Laboratory data

## InP (zincblende, F-43m, 8 atoms per cell, 156 K)
Experimental results
cell volume V: 201.9 Å³

## LiI (cubic rock salt, Fm-3m, 8 atoms per cell, powder XRD)
Experimental results
cell volume V: 218.7 Å³